PBE run on Sc2TiPdPt4 in P4/mmm finished: largest local moment = 0.35 μ_B, saturation magnetisation μ_0M_s = 0.00 T, spin polarization ratio at the Fermi energy (absolute value) = 0.0 %, energy by which FM order is favored over the best competing order = -0.8 meV per magnetic atom
r2SCAN run on ThNi2Al3 in P6/mmm finished: modulus of rigidity (G) = 83.7 GPa, tensile modulus = 207 GPa
PET-OMAD-S (machine-learned potential) run on RbLaS2 in R-3m finished: cell volume per atom = 29.7 A^3/atom [lab value: volume 30.54 Å³/atom (293 K, diffraction)]
WC run on Nb2ZrTiN4 in P4mm, using the Hf2ZrTiN4 cell parameters finished: electronic density of states near the Fermi level (within about 0.2 eV) = 0.452 states/eV per atom